{"compound": "CoV3O8", "space_group": "P1", "system": "at 300 K", "method": "r2SCAN+U", "intragrain lattice thermal conductivity along a for a grain size of 100 nm [W/m·K]": 3.5, "b-axis κ_ph within one 100 nm crystallite [W/m·K]": 2.8, "lattice thermal conductivity along the c axis within a single 100 nm grain [W/m·K]": 2.4}
{"compound": "Co₁₀AlB₃", "space_group": "Fm-3m", "method": "r2SCAN", "single-crystal elastic constant C11 [GPa]": 305, "single-crystal elastic constant C12 [GPa]": 183, "single-crystal elastic constant C44 [GPa]": 101}
{"compound": "WMo", "space_group": "Fd-3m", "method": "r2SCAN", "small-sphere absorption in water over the 400–700 nm range [μm²/μm³]": 9.5, "small-sphere absorption in water over the 700–1350 nm range [μm²/μm³]": 4.9}
{"compound": "plutonium oxybromide (PuOBr)", "space_group": "P4/nmm", "method": "r2SCAN shifted to the HSE06 gap", "refractive index extrapolated to infinite wavelength": 2.06, "high-frequency relative permittivity": 4.25, "refractive index n (λ = 589 nm)": 2.14, "optical birefringence (λ → ∞)": 0.165, "birefringence at 589 nm": 0.237, "Abbe coefficient": 12}
{"compound": "Ba3ZnNb2O9", "space_group": "P-3m1", "system": "Zn on Ba's site, site 2d at 1/3 2/3 0.34, in the growth that favours it most", "method": "r2SCAN with HSE06 band edges", "remark": "further charges may be stable", "energy of formation for net charge +3 with the electron chemical potential at the VBM [eV]": -0.28, "energy of formation for net charge +2 with the electron chemical potential at the VBM [eV]": 0.45, "energy of formation for net charge 0 with the electron chemical potential at the VBM [eV]": 2.04}
{"compound": "BaAcNpO₆", "space_group": "P-31c", "method": "r2SCAN", "formation energy relative to the convex hull [meV per atom]": 109, "cohesive energy E_c [eV per atom]": 6.11, "density [g/cm^3]": 6.91, "DFT+SOC formation energy [eV per atom]": -3.154}
{"compound": "BaPd₄BiAs₂", "space_group": "P4/mmm", "method": "r2SCAN", "D(E_F) [per eV per atom]": 0.53}
{"compound": "ScPtZn", "space_group": "Cmcm", "system": "(0 0 1) surface plane, terminated by ScPt over Zn", "method": "r2SCAN", "workfunction [eV]": 3.6}
{"compound": "NaYSiS4", "space_group": "P21", "system": "at 300 K", "method": "r2SCAN", "median group velocity of heat-carrying phonons along the direction of highest thermal conductivity [km s⁻¹]": 2.1, "τ_median of heat carriers along the axis of largest κ [ps]": 3.5}
{"compound": "orthorhombic barium hydride", "method": "r2SCAN", "energy of cohesion [eV per atom]": 2.87}
{"compound": "KBe₂B₃O₇", "space_group": "C2/c", "method": "r2SCAN", "average electron effective mass [m_0]": 0.58}
{"compound": "Cs₂Rb₃UO₆", "space_group": "C2/m", "method": "HSE06", "theoretical direct band gap [eV]": 0.90}
{"compound": "gold(III) phosphate (AuPO₄)", "space_group": "C2/c", "system": "T = 600 K", "method": "r2SCAN", "frequency below which phonons contribute 50% of κ_L [cm-1]": 47, "frequency below which phonons contribute 90% of κ_L [cm-1]": 147}
{"compound": "Zr2IrP", "space_group": "P21/m", "method": "r2SCAN", "maximum ρλ over the transport axes [×10⁻¹⁶ Ω m²]": 24.1}
{"compound": "Sc3CuGa2", "space_group": "P-3m1", "method": "r2SCAN", "bulk modulus K [GPa]": 89}
{"compound": "CaMgIn₂", "space_group": "Fm-3m", "method": "r2SCAN", "mean atomic volume [A^3/atom]": 25}
{"compound": "Rb2CrCl4", "space_group": "I4/mmm", "method": "r2SCAN+U+rVV10", "wavelength at the reflectance minimum [nm]": 680, "dip reflectivity R_dip [%]": 3}
{"compound": "GeSiC₂", "space_group": "P-4m2", "method": "r2SCAN", "a [Å]": 3.156, "cell parameter along the c axis [Å]": 4.457, "density [g/cm^3]": 4.665, "nearest-neighbor distance averaged over all atoms [Å]": 1.915, "shortest center-to-vertex distance in the Si coordination polyhedron [Å]": 1.896, "longest Si–neighbour distance in the first coordination sphere [Å]": 1.896}
{"compound": "Pb5Zr4TiO15", "space_group": "Cm", "system": "Yb on Pb's site, site 2a at -0.0 0 0.41, in the growth that favours it most", "method": "r2SCAN with HSE06 band edges", "defect formation energy at mid-gap [eV]": 0.85}
{"compound": "C₁₆H₁₆BFeP", "space_group": "P-1", "method": "r2SCAN+rVV10 shifted to the HSE06 gap", "refractive index extrapolated to infinite wavelength": 1.81, "high-frequency relative permittivity": 3.26, "refractive index n (λ = 589 nm)": 1.84, "optical birefringence (λ → ∞)": 0.171, "birefringence at 589 nm": 0.197, "Abbe coefficient": 31}
{"compound": "Rb₂K₂RuO₄", "space_group": "C2/m", "method": "r2SCAN", "net spin moment [μ_B/atom]": 0.0}
{"compound": "gugiaite (Ca₂BeSi₂O₇)", "method": "r2SCAN", "hole effective mass in the ab plane [m_0]": 3.0, "m_h* (∥ c) [m_0]": 15}
{"compound": "CaNiRuSi₂", "space_group": "I-4m2", "method": "PBEsol", "enthalpy of formation [eV per atom]": -0.7}
{"compound": "YInWO₆", "space_group": "P4₂nm", "method": "r2SCAN shifted to the HSE06 gap", "refractive index extrapolated to infinite wavelength": 2.12, "high-frequency relative permittivity": 4.50, "refractive index n (λ = 589 nm)": 2.19, "optical birefringence (λ → ∞)": 0.076, "birefringence at 589 nm": 0.076, "Abbe coefficient": 23}
{"compound": "La₂RhIr₄B₄", "space_group": "Fmmm", "method": "r2SCAN", "unscreened Drude ħω_p [eV]": 2.74, "smallest eigenvalue of the unscreened plasma frequency tensor [eV]": 1.95, "solar absorptance of an opaque sample [%]": 49, "T_lum (film thickness 10 nm) [%]": 25, "hyperbolic window width [eV]": 0.00, "average interband ε₂ between 800 and 2500 nm": 23}
{"compound": "SrRuTeO6", "space_group": "P312", "method": "r2SCAN", "bulk modulus K [GPa]": 103}
{"compound": "CsVN₂", "space_group": "Fd-3m", "system": "-1% uniaxial deformation along [110]", "method": "r2SCAN", "mean atomic volume [A^3/atom]": 18}
{"compound": "Mg5Cd3Hf4O16", "space_group": "C2", "method": "a hybrid's calculation of manganese's light (HSE06 ΔSCF on r2SCAN+U's structure, scaled to measurement)", "E_em(Mn²⁺) [eV]": 2.45}
{"compound": "TlRa₂SbO₆", "space_group": "Fm-3m", "method": "r2SCAN", "6s-projected electron count per Tl site in the occupied bands": 0.8, "occupied Tl 6s band center relative to the Fermi level [eV]": -5.85, "6p-projected electron count per Tl site in the occupied bands": 0.8, "occupied Tl 6p band center relative to the Fermi level [eV]": -3.67, "5s-projected electron count per Sb site in the occupied bands": 0.7, "occupied Sb 5s band center relative to the Fermi level [eV]": -7.41}
{"compound": "Bi₂O₂(SO₄)", "space_group": "C2/c", "system": "C_O center, 8f site, fractional coordinates 0.09, 0.36, 0.78", "method": "r2SCAN with HSE06 band edges", "remark": "further charges may be stable", "E(4+/2−) - E_VBM [eV]": 2.22, "E_CBM - E(4+/2−) [eV]": 1.81}
{"compound": "Ta2W5Mo", "space_group": "Pbam", "method": "r2SCAN", "reflectance at a wavelength of 450 nm [%]": 53, "reflectance at a wavelength of 550 nm [%]": 53, "reflectance at a wavelength of 633 nm [%]": 58, "reflectance at a wavelength of 650 nm [%]": 59}
{"compound": "silicon-III", "experiment": "volume 18.26 Å³/atom (diffraction)", "method": "r2SCAN", "mean atomic volume [A^3/atom]": 18}